Sr2Fe2O5 (Ima2), (110) surface, ending in half a plane of Fe over SrO
functional: r2SCAN+U
E_surf: 1.2 J m-2

LaPdAl (Pnma, no. 62), in the unit cell of GdPdAl
functional: v2-sregTM
theoretical E_gap: 0.0 eV

Nb5P4 (I4/m, no. 87)
functional: r²SCAN
DOS at E_F: 0.37 per eV per atom

La12Ge6C (R-3, no. 148)
functional: r²SCAN
ΔE_f: -0.7 eV per atom

SrAl2Se4 (Cccm), Br on Se's site, site 8l at 0.24 0.92 0, in the growth that favours it most
functional: r2SCAN+rVV10 with HSE06 band edges
remark: further charges may be stable
defect formation energy at mid-gap: 0.89 eV

Hf6Co7Al16 (Fm-3m, no. 225)
functional: r²SCAN
Hf 5d PDOS per atom integrated over occupied states: 3.2
hafnium 5d band centre (filled states only, Fermi level at zero): -2.18 eV
Co 3d PDOS per atom integrated over occupied states: 8.0
cobalt 3d band centre (filled states only, Fermi level at zero): -1.94 eV
Al 3p PDOS per atom integrated over occupied states: 2.3
aluminum 3p band centre (filled states only, Fermi level at zero): -3.83 eV

α-cadmium sulfate
functional: r²SCAN
longitudinal piezoelectric e constant maximised over direction: 1.16 C/m2
piezoelectric coefficient d_33 maximized over crystal orientation: 21.6 pC/N
maximum shear piezoelectric charge constant: 37.6 pC/N
magnitude of the hydrostatic piezoelectric coefficient d_h: 17.4 pC/N
maximum longitudinal g coefficient: 163 mV m/N
maximum piezoelectric coupling k² for the thickness mode: 15.8 %

Ba2GeN2 (Cmce, no. 64), calculated at 300 K
functional: r²SCAN
remark: metallic, and in good metals electrons carry most of the heat; the lattice part leaves out scattering by electrons, so may be too high
lattice thermal conductivity along the a axis: 1.5 W/m·K
b-axis lattice thermal conductivity: 1.2 W/m·K
LTC along the c-axis: 1.1 W/m·K

CaAg4P2 (Cmmm)
functional: LDA
average volume per atom: 17 Å3/atom

KPuSnCl6 (P42nm, no. 102)
functional: r2SCAN+U
average volume per atom: 33 Å3/atom

La3SbSe2 (Immm)
functional: r2SCAN+rVV10
V_zz(Sb): 0.86 ×10²¹ V/m²
η_Q(Sb): 0.84
magnitude of C_Q(Sb): 11.2 MHz
highest ν_NQR(Sb): 3.05 MHz
V_zz(Se): -1.05 ×10²¹ V/m²
η_Q(Se): 0.80

C7H14BiNO2S2 (P21, no. 4)
functional: r2SCAN shifted to the HSE06 gap + SOC
refractive index in the long-wavelength limit: 1.90
ion-clamped dielectric constant: 3.62
index of refraction at 589 nm: 1.98
double refraction at long wavelengths: 0.060
Δn at 589 nm: 0.068
Abbe number: 16

ZnCr2O6 (C2/m, no. 12)
functional: r2SCAN+U
Neel temperature: 71 K
magnetic ordering temperature in the mean-field approximation: 114 K
Weiss temperature: 74 K
width of the magnon spectrum: 88 meV
largest spin-wave velocity: 10 km/s
spin-wave velocity along the slowest direction: 2.8 km/s

CoPt2Ni3 (Pmmm, no. 47), P = 4 GPa
functional: LDA
electronic density of states near the Fermi level (within about 0.2 eV): 1.440 states/eV per atom
spin polarization ratio near the Fermi energy: -51.54 %
largest atomic spin magnetic moment: 1.780 Bohr magnetons

SrSCl (Cmce, no. 64)
functional: r2SCAN+U ΔSCF, scaled to measurement
estimated position of the lowest-energy 4f–5d absorption of trivalent cerium: 2.87 eV

InGa4P5 (R3m, no. 160)
functional: r²SCAN
average volume per atom: 21 Å3/atom

alpha-SnO (P4/nmm), N on O's site next to Y on Sn's site
functional: r²SCAN
remark: N_O–Y_Sn(0) has rearranged away from the named sites
pair binding energy for N(O)⁻ + Y(Sn)⁺ -> (N(O)-Y(Sn))⁰ (isolated defects minus complex): 0.15 eV

TlPbMnBr5 (C2/c)
functional: r2SCAN+U+rVV10
VB1–VB2 splitting in the spin channel of the VBM: 0.08 eV

YbYV2O8 (I-4m2)
functional: r²SCAN
ΔE_f: -3.2 eV per atom

U3Fe2C5 (I4/mmm, no. 139)
functional: r²SCAN
net magnetization: 0.1 Bohr magnetons per atom

Ba3B2Ti3O12 (P-62m)
functional: SevenNet-0 (machine-learned potential)
average volume per atom: 13 Å3/atom
observed: volume = 13.03 Å³/atom (diffraction)

MgHfPd2 (Fm-3m)
functional: GGA-PBEsol
bulk modulus B: 144 GPa

Na3Sc3NpSe8 (R-3m, no. 166)
functional: r2SCAN+rVV10
electron density-of-states effective mass: 7.5 m₀
conduction-band effective DOS at 300 K: 5.2e+20 per cm³
energy distance to the next-lowest conduction band with the same spin orientation: 0.04 eV
m_h*: 5.0 m₀
hole density-of-states effective mass: 4.3 m₀
effective valence band density of states (300 K): 2.2e+20 per cm³

Cr (110)/SrO (001) (rock salt structure)
functional: r2SCAN+rVV10
interface distance d_int: 2.72 Å